First-principles data

Cs4 F3 H1 (Pm3̄m) by r2SCAN+rVV10 => electron DOS mass mde 1.4 mₑ, CB effective density of states at 300 K 4.1e+19 cm⁻³, gap to the next-higher conduction band 0.00 eV, effective mass of holes 0.62 mₑ, hole DOS mass mdh 0.59 mₑ, effective density of states for holes at T = 300 K 1.2e+19 cm⁻³
Ag1 Ba2 P1 (Fm3̄m), temperature: 600, bands: hse06, carriers: holes, doping: 19 by strained cells' levels (r2SCAN, without spin-orbit coupling) => valence-band deformation potential 1.0 eV
PuH₂CP₂O₆ (C2/m) by r2SCAN meta-GGA => theoretical lowest direct bandgap 1.52 eV, theoretical band gap including spin-orbit coupling 1.47 eV
Cu2 Ge4 Pd2 Sr3 (Immm) by r2SCAN meta-GGA => average Bader charge of Sr 1.40 e, average Bader charge of Pd -0.60 e, average Bader charge of Cu -0.43 e, average Bader charge of Ge -0.53 e
Cu1 Ni1 Te1 (F4̄3m) by r2SCAN meta-GGA => number of electrons in occupied 5p states per Te atom 4.4, mean energy of the filled tellurium 5p states measured from the Fermi level -4.76 eV
As6 Ca12 N1 (R3̄) by r2SCAN+rVV10 => number of electrons in occupied 4s states per As atom 1.8, mean energy of the filled arsenic 4s states measured from the Fermi level -10.99 eV, number of electrons in occupied 4p states per As atom 4.9, mean energy of the filled arsenic 4p states measured from the Fermi level -2.88 eV, number of electrons in occupied 2p states per N atom 4.9, mean energy of the filled nitrogen 2p states measured from the Fermi level -3.13 eV
Cs2 Pt1 S2 (Immm) by WC => lowest ω_opt(Γ) (< 0 if imaginary) 48.97 cm-1
ordered In₀.₁₂₅Ga₀.₃₇₅Al₀.₅P (R3m) by DFT (PBEsol) => lowest ω_opt(Γ) (< 0 if imaginary) 37.40 cm-1, relative permittivity εr (electronic contribution, averaged over directions) 9.482, average lattice thermal conductivity at 300 K 28.60 W/m-K, κL (⊥ c, 300 K) 34.73 W/m-K, directionally averaged lattice thermal conductivity at 300 K without isotope scattering 29.02 W/m-K, long-wavelength refractive index n∞ averaged over polarisation directions 3.079
Ca2 Pd6 Sn1 (P3̄m1), (0001) slab, thickness t = 11.9 Å by DFT (PBEsol) => density of states N(E) averaged over approximately EF ± 0.2 eV 0.311 states/eV per atom
spinel CuRh₂Se₄, (111) slab by r2SCAN meta-GGA => surface energy γ 0.8 J/m2
TiMo6S8 (R-3), double counting: fixed, bands: pbesol, kelvin: 600 by PBEsol+DMFT at 600 K with a fixed double counting, paramagnetic => gap in the paramagnetic DMFT spectral function 0.0 eV, ratio of the DMFT effective mass to the band mass 2.16, linear specific-heat coefficient γ (DMFT, per f.u.) 40.0 mJ/(mol K²), maximum persistent local magnetic moment along one axis in the paramagnetic state (DMFT) 1.16 Bohr magnetons, largest DMFT instantaneous on-site magnetic moment (z component) 1.77 Bohr magnetons
RbCm(SO₄)₂ (P2/c) by r2SCAN meta-GGA => theoretical lowest direct bandgap 4.59 eV
ZnIn4N4S (R3m), +1% biaxial strain in the (0001) plane by r2SCAN+SOC => strain energy Es 2.549 meV atom⁻¹, average of the two in-plane principal stresses (tension taken as positive) 2.489 GPa
β-Ga₂O₃ (C2/m) by r2SCAN meta-GGA => second-order elastic constant C46 19.1 GPa
Ca1 O8 Zn7 (P3m1) by r2SCAN meta-GGA => Vzz at the Ca nucleus 0.92 ×10²¹ V/m², calcium electric field gradient (EFG) asymmetry parameter 0.00, absolute value of eQV_zz/h at the calcium nucleus 0.910 MHz, highest NQR transition frequency for Ca 0.195 MHz
Ca4 Ge1 N4 (P2₁/c), C_{N}, at (0.4, 0.52, 0.61) on a 4e lattice site by HSE06 hybrid DFT (remark: further charges may be stable) => (3+/2+) CTL above the VBM 0.89 eV, (3+/2+) CTL below the CBM 1.57 eV, (2+/1+) CTL above the VBM 1.46 eV, (2+/1+) CTL below the CBM 1.00 eV, (1+/1−) CTL above the VBM 1.74 eV, (1+/1−) CTL below the CBM 0.72 eV
ordered Rb₁.₅Na₀.₅MnBr₄ (P3̄m1) by HSE06 hybrid DFT => maximum magnitude of the atomic-sphere moment μ(Mn) 4.37 Bohr magnetons
Ag2 Se1 Sn1 Te2 (Cmc2₁), electrons by r2SCAN + SOC (remark: The undoped crystal's own electrons and holes change the coefficient by 10 μV/K or more up to 10¹⁸ per cm³ at 300 K, up to 10¹⁹ at 600 K and up to 10¹⁹ at 900 K, and the second set's often at heavier doping and lower temperature too. Those values hang on the gap, and on giving electrons and holes the same relaxation time. r2SCAN usually makes a gap too narrow. HSE06 gives these bands a gap of 0.37 eV) => S (600 K, doping 1e+18 cm⁻³) -104 μV K⁻¹, S (600 K, doping 1e+19 cm⁻³) -119 μV K⁻¹, S (600 K, doping 1e+20 cm⁻³) -108 μV K⁻¹
AgMnIn2Se4 (Fmm2) by r2SCAN+rVV10 (remark: metallic, and in good metals electrons carry most of the heat) => K/μ 3.60, speed of sound (longitudinal) 3.27 km s⁻¹, transverse sound velocity 1.47 km s⁻¹, average speed of sound 1.66 km s⁻¹, θD 164 K, glass limit of κ_lat 0.38 W/m-K
Cu2 Mo1 Pd3 (P4/mmm) by r2SCAN meta-GGA => average volume of molybdenum atoms by Bader partitioning 13.8 Å^3, average volume of palladium atoms by Bader partitioning 15.6 Å^3, average volume of copper atoms by Bader partitioning 11.2 Å^3
Al3 Mo2 (I4/mmm), (001) biaxial strain, ε = +1.2% by r2SCAN meta-GGA => density of states N(E) averaged over approximately EF ± 0.2 eV 0.452 states/eV per atom, strain energy Es 2.950 meV atom⁻¹, average of the two in-plane principal stresses (tension taken as positive) 2.722 GPa
C₇H₈N₂O₂ (Cc) by HSE06+D3 => cell length a 10.71 Å, cell parameter along the b axis 11.45 Å, c 7.536 Å, ρ 1.458 g/cm^3, mean nearest-neighbour distance 1.142 Å, interaxial angle β in the conventional cell 131.4 °; vs measured: b = 11.63 Å (single crystal, 150 K, single-crystal X-ray diffraction, on the paper's own axes)
Sr2ZnWO6 (I4/m), electrons by r2SCAN + SOC => S (600 K, doping 1e+18 cm⁻³) -792 μV K⁻¹, S (600 K, doping 1e+19 cm⁻³) -593 μV K⁻¹, S (600 K, doping 1e+20 cm⁻³) -396 μV K⁻¹, S (600 K, doping 1e+21 cm⁻³) -204 μV K⁻¹
Al1 Ga12 Zn7 (R3̄) by r2SCAN meta-GGA => Zn 3d projected DOS at the Fermi level (states/eV per Zn atom) 0.011, Ga 4s projected DOS at the Fermi level (states/eV per Ga atom) 0.11, Ga 4p projected DOS at the Fermi level (states/eV per Ga atom) 0.33, Al 3p projected DOS at the Fermi level (states/eV per Al atom) 0.15
SiTe (Pnma) by HSE06, on the structure from r2SCAN+D4 => optical dielectric constant ε∞ calculated with HSE06 17.37
La1 Pd1 Pt1 Si2 (P4/nmm) by r2SCAN meta-GGA => D(EF) with spin-orbit interaction 0.47 per eV per atom
La2FeAuN (P4/mmm) by r2SCAN meta-GGA => nearest-neighbour bond length d(Fe–N) 1.85 Å, nearest-neighbour bond length d(La–N) 2.66 Å, nearest-neighbour bond length d(La–Au) 3.24 Å
ScPO₄(110)/CsH(100) by r2SCAN+rVV10 with HSE06 band edges => barrier height for holes going from the film to the substrate -3.25 eV, barrier height for electrons going from the substrate to the film 0.24 eV
epitaxial Ba0.75Sr0.25O on Si(001), with 0 added O atoms by r2SCAN with dielectric-dependent hybrid r2SCAN band edges (remark: this method failed its lab check) => barrier height for holes going from the semiconductor to the insulator 2.66 eV, IPE barrier Φe 1.84 eV
Co1 Sb3 Zr5 (P6₃/mcm) by r2SCAN meta-GGA => net magnetization 0.0 Bohr magnetons per atom
Al1 Au1 Dy1 (Pnma) by r2SCAN meta-GGA => Dy 5d projected DOS at the Fermi level (states/eV per Dy atom) 0.77, Au 5d projected DOS at the Fermi level (states/eV per Au atom) 0.083, Al 3p projected DOS at the Fermi level (states/eV per Al atom) 0.42
Mo0.25W0.75Te2 on PtTeSe by r2SCAN+rVV10 with HSE06 band edges (remark: this method failed a lab check: barrier for holes) => barrier height for holes going from the bottom layer to the top layer -0.564 eV